First-principles data

crystal & space group & case & theory & remark & result & experiment \\
\hline
Au1 Ba6 Cd1 & No. 139 & - & HSE & - & formation energy per atom -0.23 eV atom⁻¹ & - \\
Ag3 Cr1 Te4 & No. 215 & - & GGA-PBEsol & - & formation energy per atom 0.05 eV atom⁻¹ & - \\
Cu2 Mg3 & No. 213 & (111) face & r²SCAN & - & specific surface energy 1.04 J/m² & - \\
Bi2NiPdO6 & P21/c & - & r2SCAN+U & - & average electron effective mass 1.30 m_e & - \\
Ni5 Rh4 Ru1 & No. 156 & (0001) plane strained biaxially by +0.75% & PET-OMat-S (machine-learned potential) & - & volume 12.8 Å³/atom & - \\
Au6 In3 Nb2 Ta1 & No. 65 & - & HSE & - & formation energy per atom -0.12 eV atom⁻¹ & - \\
Ga3O3N & R-3m & - & HSE06 with spin-orbit coupling where it matters, at 300 K & - & conduction-band DOS effective mass from HSE06 0.25 m_e & - \\
Ge1 O1 S1 Sr1 & No. 57 & at 300 kelvin & r²SCAN & - & median mean free path of heat-carrying phonons 41 nm; thermal-conductivity-weighted median phonon group velocity 2.2 km/s; median lifetime of the phonons responsible for heat conduction 16 ps & - \\
Sr2ZnBiN & P21/m & - & HSE & - & calculated smallest valence-to-conduction band separation at the same k-point 0.73 eV; calculated band gap with SOC 0.61 eV; calculated direct band gap with SOC 0.61 eV & - \\
Cs2CaPuCl6 & Fm-3m & - & r2SCAN+U & - & electric field gradient V_zz at Cs -0.023 ×10²¹ V/m²; (V_xx − V_yy)/V_zz at the Cs site 0.00; magnitude of e²qQ/h at the Cs site 0.0019 MHz; highest Cs NQR frequency 0.0004 MHz; electric field gradient V_zz at Ca -0.067 ×10²¹ V/m²; (V_xx − V_yy)/V_zz at the Ca site 0.00 & - \\
Fe2 Se4 Tl3 & No. 12 & - & r2SCAN+rVV10 & - & 6s orbital population per Tl atom (occupied states) 1.9; mean energy of the filled thallium 6s states measured from the valence band edge -4.70 eV; 6p orbital population per Tl atom (occupied states) 1.0; 3d orbital population per Fe atom (occupied states) 6.4; mean energy of the filled iron 3d states measured from the valence band edge -3.51 eV; 4p orbital population per Se atom (occupied states) 4.6 & - \\
Al2 Sb6 Sr5 & No. 62 & point defect C_Sb, 8d site (0.17, 0.56, 0.17), growth conditions most favorable to the defect & r2SCAN+rVV10 with HSE06 band edges & - & formation energy for E_F in the middle of the band gap 2.52 eV & - \\
HoNi4Cd & F-43m & - & r²SCAN & - & lightness in the CIE L*a*b* color space 82; CIELAB red-green coordinate a* 0.00; b* 14; CIELAB chroma C* 14 & - \\
Ac2 Ca3 N6 Pu1 & No. 12 & - & r²SCAN & - & n-type DOS effective mass 6.6 m_e; effective density of states in the conduction band at 300 K 4.2e+20 cm⁻³; energy difference from the first conduction band to the next with the same spin 0.07 eV; m_h 4.4 m_e; hole DOS mass m_dh 5.3 m_e; VB effective density of states at 300 K 3e+20 cm⁻³ & - \\
Al3 Ga2 Sb5 & No. 44 & - & GGA-PBEsol & - & volume 29.0 Å³/atom & - \\
B2 Cd1 O6 Si1 & No. 148 & constrained to the CdB2GeO6 lattice & GGA-PBEsol & - & frequency of the lowest Γ-point optical mode (negative values denote imaginary frequencies) 120.3 1/cm; direction-averaged optical dielectric constant 3.592; mean long-wavelength refractive index 1.895; optical anisotropy Δn (n_e − n_o) -0.108 & - \\
LiFePO4 & Pnma & - & PBE+D3 & D3 may have made this false & formation energy per atom -2.00 eV atom⁻¹ & formation enthalpy = -1616 kJ/mol (high-temperature drop calorimetry) \\
Ga3BP4 & P-4m2 & +1.5% biaxial strain in the (001) plane & rSCAN & - & volume 18.2 Å³/atom & - \\
KTl2AgF8 & Pmmm & - & r²SCAN & - & electron m* (∥ a) 0.44 m_e; electron m* (∥ c) 0.44 m_e; effective electron mass in the b direction 0.75 m_e & - \\
Al1 Cu2 Ga1 Se4 & No. 121 & - & r²SCAN & - & bulk elastic modulus 72 GPa & - \\
Yb2Ge & Pnma & - & r²SCAN & - & elastic tensor component C44 28.2 GPa; elastic tensor component C55 25.7 GPa; elastic tensor component C66 39.3 GPa & - \\
Br8 Fe2 Rb1 Sn1 & No. 1 & - & r2SCAN+U+rVV10 & - & volume 33.6 Å³/atom & - \\
N2 Se1 Sr4 & No. 63 & - & r²SCAN & - & a-axis hole mass m_h,a 0.70 m_e; b-axis hole mass m_h,b 2.4 m_e; c-axis hole effective mass 3.6 m_e & - \\
Mn3OF5 & C2/m & - & r2SCAN+U & - & elastic tensor component C46 11.6 GPa & - \\
Be2 Bi2 Li1 Na1 & No. 164 & - & GGA-PBEsol & - & average electron effective mass 0.27 m_e & - \\
Al2 La4 Mg1 & No. 166 & - & r²SCAN & - & mean Bader charge on lanthanum atoms 0.87 e; mean Bader charge on magnesium atoms 0.46 e; mean Bader charge on aluminum atoms -1.98 e & - \\
HfCoIn & Cmcm & - & r²SCAN & - & ε″ (interband, 3 eV) 17; ε″ (interband, 5 eV) 10 & - \\
F2 O6 P2 Si1 & No. 147 & (0001) plane strained biaxially by -1.5% & HSE06+D3 & doubtful & hole conductivity effective mass (directional harmonic mean) 2.713 m_e & - \\
I1 O1 Tm1 & No. 129 & point defect Mg_Tm, under the most favorable growth conditions for the defect & r2SCAN+rVV10 with HSE06 band edges & further charges may be stable & formation energy in the 0 charge state with the Fermi level at the valence band maximum 2.13 eV; formation energy in the -1 charge state with the Fermi level at the valence band maximum 2.84 eV & - \\
BaAgP3O9 & P212121 & - & r²SCAN & signs depend on the cell's orientation & electrooptic constant r41 -0.11 pm/V; electrooptic constant r52 -0.09 pm/V; electrooptic constant r63 -0.03 pm/V & - \\
Au1 Ba1 In1 O4 & No. 11 & - & r²SCAN & - & calculated smallest valence-to-conduction band separation at the same k-point 1.65 eV & - \\
MgBeZn2O4 & I-42m & - & MACE-MPA-0 (machine-learned potential) & without LO-TO splitting & highest-frequency Γ mode without LO–TO splitting 627 1/cm & - \\